Simulation summary

Task: estimate the r2SCAN+U result for BaV2Si4O12 [C2/m].
Answer: atomic volume 11.9 Å³/atom

Q: What does DFT-r2SCAN give for Au<sub>2</sub>GeMoO<sub>6</sub> [C222<sub>1</sub>]?
A: The ρ is 7.84 g/cm^3, the signed distance to the hull of all other phases (positive above) is 110 meV per atom, the atomization energy per atom is 4.63 eV/atom and the N(E<sub>F</sub>) is 0.05 per eV per atom.

Experiment gives TiSb2 (I4/mcm) a bulk modulus of 91 GPa (CuAl2-type, resonant ultrasound spectroscopy).
Q: What does r2SCAN+D4 give for TiSb2 [I4/mcm]?
A: The B<sub>0</sub> is 97 GPa.

Q: What does r2SCAN+rVV10 give for Cs<sub>3</sub>ReCl<sub>8</sub> [P6<sub>3</sub>mc]?
A: The V<sub>zz</sub>(Cs) is -10.1 ×10²¹ V/m², the Cs quadrupolar asymmetry parameter η<sub>Q</sub> is 0.25, the modulus of the cesium nuclear quadrupole coupling e²Qq/h is 0.839 MHz, the highest nuclear quadrupole resonance frequency of cesium is 0.179 MHz, the V<sub>zz</sub>(Re) is 20.3 ×10²¹ V/m² and the Re quadrupolar asymmetry parameter η<sub>Q</sub> is 0.00.

Q: What does LAK give for ScGaAlN<sub>3</sub> [Imm2]?
A: The electron effective mass m* is 0.54 m0.

Task: estimate the DFT-PBEsol result for Al7As5Sb2 [R3m].
Answer: formation energy per atom -0.32 eV/atom

Q: What does r2SCAN+rVV10 give for K₃Pr₂SmSe₆ [C2/m]?
A: The electron effective mass m* is 0.53 m0.

Task: estimate the r2SCAN+U result for SrMo<sub>3</sub>(BO<sub>3</sub>)<sub>4</sub> [P1].
Answer: specific heat at constant volume at 298 K 0.519 J/g·K

Q: What does r2SCAN+rVV10 give for an I4/mmm In (101)/P6<sub>3</sub>/mmc V<sub>2</sub>GaC (10-10) stack, fit 4?
A: The interfacial work of separation is 1.57 J/m2, the shortest distance across the interface is 2.40 Å and the Φ(film) − Φ(substrate) is -0.387 eV.

Q: What does DFT-PBEsol give for CaAlPO [P6<sub>3</sub>mc] (remark: without LO-TO splitting)?
A: The ω<sub>max</sub>(Γ) is 779 cm⁻¹.

Q: What does r2SCAN+rVV10 give for a Pbam Bi<sub>2</sub>Al<sub>4</sub>O<sub>9</sub> (001)/Fd-3m Si (110) stack, fit 3?
A: The interfacial work of separation is 1.13 J/m2, the shortest distance across the interface is 1.63 Å and the interface dipole is -1.69 eV.

Q: What does r2SCAN+SOC give for holes in Ag2CdSnTe3S [Cm] (remark: The undoped crystal's own electrons and holes change the coefficient by 10 μV/K or more up to 10¹⁸ per cm³ at 300 K, up to 10¹⁹ at 600 K and up to 10²⁰ at 900 K, and the second set's often at heavier doping and lower temperature too. Those values, of which some even have their sign reversed, hang on the gap, and on giving electrons and holes the same relaxation time. r2SCAN usually makes a gap too narrow. HSE06 gives these bands a gap of 0.57 eV)?
A: The S at carrier concentration 1e+18 cm⁻³ and T = 900 K is -73 uV/K, the S at carrier concentration 1e+19 cm⁻³ and T = 900 K is 55 uV/K, the S at carrier concentration 1e+20 cm⁻³ and T = 900 K is 260 uV/K and the S at carrier concentration 1e+21 cm⁻³ and T = 900 K is 125 uV/K.

Task: estimate the DFT-r2SCAN result for Mg<sub>6</sub>MnSe<sub>8</sub> [Fm-3m] (calculated at 300 K).
Answer: phonon frequency at which cumulative κ<sub>lat</sub> reaches 50% of the total 56 cm⁻¹ and phonon frequency at which cumulative κ<sub>lat</sub> reaches 90% of the total 147 cm⁻¹

Q: What does DFT-r2SCAN give for La<sub>2</sub>MgNi<sub>3</sub>Sn<sub>4</sub> [P-4m2]?
A: The La 5d contribution to N(E<sub>F</sub>) in states per eV per La atom is 0.56, the La 4f contribution to N(E<sub>F</sub>) in states per eV per La atom is 0.089, the Ni 3d contribution to N(E<sub>F</sub>) in states per eV per Ni atom is 0.54, the Sn 5s contribution to N(E<sub>F</sub>) in states per eV per Sn atom is 0.035 and the Sn 5p contribution to N(E<sub>F</sub>) in states per eV per Sn atom is 0.32.

Q: What does a hybrid's calculation of manganese's light (HSE06 ΔSCF on r2SCAN+U's structure, scaled to measurement) give for CaLa<sub>2</sub>GeO<sub>6</sub> [P2<sub>1</sub>/c]?
A: The Mn²⁺ photoluminescence (PL) energy is 1.897 eV.

Q: What does DFT-r2SCAN give for Re<sub>W</sub> in 2H-tungsten(IV) sulfide [P6<sub>3</sub>/mmc] (remark: the donor level of Re_W is probably too deep)?
A: The (+/0) donor level above the valence band is 0.87 eV and the (0/−) acceptor level above the valence band is 1.18 eV.

Task: estimate the r2SCAN+U+rVV10 shifted to the HSE06 gap result for KCoI<sub>3</sub> [P6<sub>3</sub>/mmc].
Answer: refractive index in the long-wavelength limit 2.04, high-frequency relative permittivity 4.16, RI at 589 nm 2.14, optical birefringence (λ → ∞) 0.019, double refraction for 589 nm light 0.020 and Abbe number 12

Q: What does r2SCAN+rVV10 with HSE06 band edges give for monolayer MoSi2N4 on Cu(111) (remark: this method failed a lab check: a barrier's change between two contacts, against spectra)?
A: The n-type barrier height is 0.616 eV and the p-type barrier height is 1.761 eV.

Q: What does r2SCAN+rVV10 give for a Fdd2 Ba<sub>3</sub>P<sub>4</sub> (110)/C2/m GaTe (20-1) stack?
A: The interfacial work of separation is 0.31 J/m2, the shortest distance across the interface is 3.52 Å and the interface dipole is -0.60 eV.

Q: What does DFT-r2SCAN give for TiIr<sub>8</sub> [I4/mmm]?
A: The formation energy per atom is -0.29 eV/atom.

Task: estimate the DFT-r2SCAN result for LaTa(PO<sub>4</sub>)<sub>2</sub>(SO<sub>4</sub>) [Cc].
Answer: formation energy per atom -2.57 eV/atom

Task: estimate the PET-MAD-S 1.6 (machine-learned potential) result for V<sub>2</sub>WSiGe<sub>5</sub> [P1] (-1.2% uniaxial strain parallel to [010]).
Answer: energy relative to the unstrained structure 1.787 meV per atom and uniaxial stress (+ tensile, − compressive) -3.425 GPa

Q: What does DFT-r2SCAN give for neutral V<sub>O</sub> in Ba<sub>2</sub>CrNbO<sub>6</sub> [Fm-3m] (40 atoms/cell) (remark: not the ground state)?
A: The average nearest-neighbor outward relaxation at the defect site is 0.013 Å and the largest displacement magnitude among host-lattice atoms is 0.095 Å.

Q: What does DFT-r2SCAN give for a (111)-oriented quaternary Heusler CrFeCoGa surface (outermost layer Fe, subsurface Cr)?
A: The WF is 4.23 eV.

Task: estimate the DFT-r2SCAN result for NdTbCu<sub>2</sub>O<sub>2</sub>Se<sub>2</sub> [P4mm].
Answer: nearest-neighbour Tb–O distance 2.25 Å, nearest-neighbour Nd–O distance 2.33 Å and nearest-neighbour Cu–Se distance 2.49 Å

Task: estimate the mBEEF result for neutral In<sub>Al</sub> (site 1 of 3) in Sc<sub>6</sub>InAl<sub>5</sub> [Immm] (24 atoms/cell).
Answer: electronic density of states near the Fermi level (within about 0.4 eV) 0.500 states/eV per atom

Task: estimate the SevenNet-l3i5 (machine-learned potential) result for neutral Ga<sub>In</sub> (next to 1 As and 3 N) in InGaNAs [Cm] (vs. pure elements, 32 atoms/cell).
Answer: defect formation energy -0.13 eV

Q: What does DFT-r2SCAN give for Y<sub>2</sub>CoSn<sub>4</sub> [Amm2]?
A: The net magnetization is 0.00 μB/atom.

Task: estimate the r2SCAN+U result for Cr8O21 [P-1].
Answer: electron DOS effective mass 9.3 m0, electron effective density of states (Nc) at room temperature 7.1e+20 per cm³, ΔE to next CB (same spin) 0.00 eV, effective hole mass 24 m0, effective hole mass for density of states calculations 12 m0 and hole effective density of states (Nv) at room temperature 1e+21 per cm³

Q: What does DFT-r2SCAN give for SrSnB<sub>2</sub>S<sub>6</sub> [R-3]?
A: The Fröhlich polaron constant α of conduction electrons is 2.93, the conduction-band polaron binding energy is 68 meV, the electron polaron effective mass is 1.8 m0, the Fröhlich polaron coupling constant for holes is 2.82, the hole polaron binding energy is 66 meV and the effective mass of the hole polaron is 1.8 m0.

Q: What does DFT-r2SCAN give for cupric sulfate [Pnma] (calculated at 300 K)?
A: The lattice contribution to the thermal conductivity is 2.5 W/mK, the lattice thermal conductivity without isotope scattering is 2.5 W/mK, the lattice thermal conductivity at a crystallite size of 100 nm is 2.1 W/mK, the phononic thermal diffusivity is 1.0 mm²/s, the volumetric specific heat at constant volume is 2.40 MJ/(m³ K) and the heat-capacity-weighted anharmonic phonon linewidth as a percentage of frequency is 3.0.

Task: estimate the DFT-PBEsol result for BaSrCa<sub>2</sub>S<sub>8</sub> [P422].
Answer: atomic volume 22.4 Å³/atom